We ran r2SCAN on a (103)-oriented surface of MoSi2-type Ti$_2$Pd [I4/mmm] (terminated by Ti$_2$Pd over Ti$_2$Pd) and found that its surface energy is 1.92 J m⁻².
We ran r2SCAN+U on SrMnIrO$_6$ [P312] (at T = 600 K) and found that its median mean free path of heat-carrying phonons is 13 nm, its median v$_g$ of heat-carrying phonons is 2.7 km/s and its median phonon lifetime (heat-carrying modes) is 5.3 ps.
When Ti$_5$Mn$_4$Fe [P4/mmm] is calculated with r2SCAN, the fractional change in magnetic moment per fractional change in volume is 4.97 and the hydrostatic bulk modulus is 65.8 GPa.
We ran PBEsol on Sc2InN3 [Immm] (at 10 GPa) and found that its mean atomic volume is 11.2 Å³ per atom.
When SrCeO3 [Pnma] is calculated with r2SCAN, the √⟨u_a²⟩ of Sr at 298 K is 0.087 angstrom, the rms displacement of Sr along the b axis at 298 K is 0.102 angstrom, the square root of the c-axis mean-square displacement (MSD) of Sr at 298 K is 0.091 angstrom, the √⟨u_a²⟩ of Ce at 298 K is 0.064 angstrom, the rms displacement of Ce along the b axis at 298 K is 0.066 angstrom and the square root of the c-axis mean-square displacement (MSD) of Ce at 298 K is 0.066 angstrom.
In experiments on Na2Co(HPO3)2 (Pnma), the volume is 11.44 Å³/atom (diffraction). We ran r2SCAN+U on Na$_2$Co(HPO$_3$)$_2$ [P2$_1$2$_1$2$_1$] and found that its mean atomic volume is 11.4 Å³ per atom.
We ran HSE06 on Mn incorporated on the Ga sublattice (Mn$_{Ga}$) in indium gallium zinc oxide (ZnInGaO$_4$) [R3m] (remark: further charges may be stable) and found that its free-to-bound emission linewidth at room temperature (electron capture in charge state +1) is 0.74 eV.
When Sr2Pd4ZnGe3 [P-4m2] is calculated with PET-OMAD-S (machine-learned potential), the mean atomic volume is 19.2 Å³ per atom.
When NiCo(TeO$_3$)$_2$ [C2] (at T = 600 K) is calculated with r2SCAN+U, the phonon thermal conductivity in the a direction inside one 100 nm grain is 1.6 W/(m·K), the lattice thermal conductivity along the b axis within a single 100 nm grain is 0.83 W/(m·K) and the intragrain lattice thermal conductivity along c for a grain size of 100 nm is 1.2 W/(m·K).
We ran r2SCAN on Fe$_5$Si$_7$ [I4mm] and found that its near-Fermi-level density of states (DOS, window half-width ≈ 0.4 eV) is 0.523 states/eV per atom, its DOS spin polarization near E$_F$ is -57.84 % and its largest single-site spin moment (m$_{max}$) is 1.426 μB.
We ran GFN1-xTB (tight binding) on B$_5$P$_3$AsSb [R3m] and found that its theoretical direct gap E$_g$,dir is 1.919 eV.
When InRh$_2$Si [P4/mmm] is calculated with MACE-MPA-0 (machine-learned potential), the formation energy per atom is -0.63 eV per atom.
We ran r2SCAN+U on Cu2MnO4 [I41/amd] and found that its electron DOS effective mass is 4.2 m₀, its N$_c$ at room temperature is 2.1e+20 cm^-3, its energy difference from the first conduction band to the next with the same spin is 0.00 eV, its m$_h$ is 6.9 m₀, its hole density-of-states effective mass is 12 m₀ and its N$_v$ at room temperature is 1e+21 cm^-3.
We ran HSE06 on Rb2TeF6 [I4/m] and found that its theoretical band gap is 5.45 eV.
We ran r2SCAN on the 99Ru Mössbauer spectrum of VRuIr6 [P4/mmm] and found that its isomeric shift of ruthenium referred to Ru metal is -0.19 mm/s, its nuclear quadrupole coupling constant of ruthenium is 0.14 mm/s, its EFG V$_{zz}$ (Ru) is 1.84 ×10²¹ V/m² and its asymmetry parameter of the electric field gradient at Ru is 0.00.
When AgV5O13 [C2/m] (no spin) is calculated with r2SCAN+U+rVV10, the ρ$_{calc}$ is 4.17 g cm⁻³.
When Ca2N on 3C-SiC(110) is calculated with r2SCAN, the γ$_{int}$ is 1.70 J m⁻².
In experiments on CuInGeSe4 (tetragonal), the band gap is 1.26 eV. We ran HSE06 on CuInGeSe$_4$ [I$\bar{4}$] and found that its theoretical minimum vertical gap between the valence and conduction bands is 1.74 eV and its theoretical band gap in the presence of spin-orbit coupling is 1.68 eV.
We ran HSE06 on Y$_2$NbVO$_8$ [I$\bar{4}$m2] and found that its mean atomic volume is 13.9 Å³ per atom.
When a (100)-oriented surface of UPdGe [Pnma] (terminated by U over PdGe) is calculated with r2SCAN, the work function is 2.63 eV.
We ran r2SCAN on AuAlCr$_4$S$_8$ [F$\bar{4}$3m] and found that its avg. spin mag. moment per Cr (own + induced) is 3 μB.
When α-cristobalite germania (uniaxial [110] strain of -2.4%) is calculated with LDA, the directionally averaged hole effective mass (harmonic mean) is 2.254 m₀, the elastic strain energy is 0.848 meV atom⁻¹ and the uniaxial stress (+ tensile, − compressive) is -0.758 GPa.
We ran r2SCAN on ZrTa14W [Cmmm] and found that its formation energy per atom is 0.03 eV per atom.
When TaWCo$_4$ [Cmmm] is calculated with r2SCAN (remark: doubtful: it relaxed to a cell whose proportions differ from the given one's by over 8%), the compression modulus is 218 GPa.
We ran r2SCAN+rVV10 on F-43m ZnSe(110) on Fm-3m ZrO2(110) and found that its W$_{sep}$ is 0.685 J m⁻², its shortest film–substrate distance is 1.90 angstrom and its dipole-induced potential shift at the interface is 1.91 eV.
We ran r2SCAN on ordered Hf$_{0.5}$Ti$_{0.5}$N [R$\bar{3}$m] and found that its phonon cutoff energy is 70 meV.
We ran HSE06 on Zr$_2$HfS$_2$Se$_4$ [P3m1] (+0.75% (0001) biaxial strain) and found that its optical absorption threshold at 10 per micron is 2.122 eV, its 589 nm reflectivity is 36.84 %, its 589 nm refractive index is 4.039, its Im(ñ) at 589 nm is 0.433, its 193 nm refractive index is 2.371 and its Im(ñ) at 193 nm is 1.966.
We ran r2SCAN on AgCd$_2$GaS$_4$ [I$\bar{4}$2m] and found that its compression modulus is 64 GPa.
When N incorporated on the S sublattice (N$_{S}$) in Cu$_2$InGaS$_4$ [I$\bar{4}$] is calculated with r2SCAN with HSE06 band edges, the number of unpaired electrons in the 0 charge state is 1 and the number of unpaired electrons in the -1 charge state is 0.00.
When BaAu$_4$SnSb$_2$ [P4/mmm] is calculated with r2SCAN+rVV10, the interband imaginary permittivity ε″ at 0.5 eV is 28, the interband imaginary permittivity ε″ at 0.75 eV is 36, the interband imaginary permittivity ε″ at 1 eV is 28, the interband imaginary permittivity ε″ at 1.25 eV is 27, the interband imaginary permittivity ε″ at 1.5 eV is 26 and the interband imaginary permittivity ε″ at 2 eV is 24.
When Hf$_2$Pd$_2$Sn [P4/mbm] is calculated with r2SCAN, the DOS(E$_F$) (with SOC) is 0.40 per eV per atom.
When RhIrIn$_2$ [Pmmm] is calculated with r2SCAN, the intraband plasma frequency is 5.28 eV, the root-mean-square Fermi velocity is 7.85 ×10⁵ m/s, the interconnect figure of merit ρλ is 14.7 ×10⁻¹⁶ Ω m², the minimum plasma frequency is 4.31 eV, the maximum plasma frequency is 6.38 eV and the resistivity scaling figure of merit ρλ for the best axis is 9.70 ×10⁻¹⁶ Ω m².